DFT results

CsKSeS in P3m1, trigonal was studied in HSE, where its calculated lowest direct bandgap equals 2.38 eV and its calculated electronic band gap Eg with SOC included equals 2.10 eV.
Within r²SCAN+rVV10 with HSE06 band edges, P21/c arsenic triselenide (010) on P-4m2 InGaAs2(100) [zincblende (110)] is found to have a hole barrier from the film into the substrate of -0.91 eV and an electron barrier from the substrate into the film of 0.50 eV.
Within r²SCAN, V13Al3 in Amm2, orthorhombic (remark: metallic, and in good metals electrons carry most of the heat) is found to have a B/G of 1.92, a longitudinal sound velocity of 6.64 km s⁻¹, a transverse wave speed cT of 3.68 km s⁻¹, an average acoustic velocity of 4.10 km s⁻¹, a Debye characteristic temperature of 506 K and a theoretical minimum κL of 1.3 W/m-K.
Within r²SCAN+rVV10, Ba5Sb2Te in Pnma, orthorhombic is found to have a magnetization M of 0.0 μB per atom.
Within r²SCAN+rVV10, Hf3ZrSe8 in P-3m1, trigonal (at 2 GPa) is found to have a V/N of 24 Å3/atom.
Within r²SCAN, VNi3 in P63/mmc is found to have a formation energy of -0.2 eV per atom.
defect chalcopyrite HgIn2Te4 (structure relaxed with r2SCAN+rVV10) was studied in r²SCAN0, where its calculated lowest direct bandgap equals 2.12 eV. Measurements on it find a band gap of 0.86 eV.
YPt3Ga4 in P4/mmm, tetragonal was studied in r²SCAN, where its reflectivity at 450 nm equals 40 %, its reflectivity at 550 nm equals 60 %, its reflectivity at 633 nm equals 71 % and its reflectivity at 650 nm equals 72 %.
Nb4WSi3 in I4/mcm was studied in r²SCAN, where its CIELAB lightness L* equals 79, its CIELAB a* (+ red, − green) equals 2, its b* value equals 3 and its chroma C* equals 3.
Y5ScZn6 in Cmmm was studied in r²SCAN, where its volume-normalised absorption cross-section of a small spherical particle in water over 400–700 nm equals 16 μm²/μm³ and its volume-normalised absorption cross-section of a small spherical particle in water over 700–1350 nm equals 6.6 μm²/μm³.
the BaNd2ZnO5(101) surface in I4/mcm, tetragonal was studied in r²SCAN+rVV10, where its surface energy equals 1.5 J m⁻².
Within r²SCAN+rVV10, Rb2OsBr4Cl2 in C2/m is found to have an n-type DOS effective mass of 8.1 m₀, an effective DOS Nc (T = 300 K) of 5.8e+20 cm^-3, a gap to the next-higher conduction band in the same spin channel of 0.00 eV, a hole effective mass of 3.9 m₀, a density-of-states mass md* for holes of 8.1 m₀ and a Nv at 300 K of 5.7e+20 cm^-3.
Ca2MgPtO6 in P21/c, monoclinic was studied in r²SCAN, where its 11 component of the elastic stiffness tensor in Voigt notation equals 218 GPa, its 12 component of the elastic stiffness tensor in Voigt notation equals 112 GPa, its 13 component of the elastic stiffness tensor in Voigt notation equals 98.0 GPa, its 22 component of the elastic stiffness tensor in Voigt notation equals 227 GPa, its 23 component of the elastic stiffness tensor in Voigt notation equals 95.6 GPa and its 33 component of the elastic stiffness tensor in Voigt notation equals 248 GPa.
A neutral Te vacancy (site 1 of 4) in a sheet of Sb4SSeTe4 (20-atom cell) was studied in revTPSS (remark: doubtful), where its electron affinity (EA) equals 4.3 eV.
Within GGA-PBEsol, NbSiBi in P4/nmm, tetragonal is found to have a lowest zone-center optical phonon frequency (negative if imaginary) of 84.78 cm⁻¹.
Within r²SCAN with HSE06 band edges, the Cl_O defect in t-zirconium dioxide (at the defect's most favorable μ limit) (remark: further charges may be stable) is found to have a defect formation enthalpy with the Fermi energy at midgap of 1.29 eV.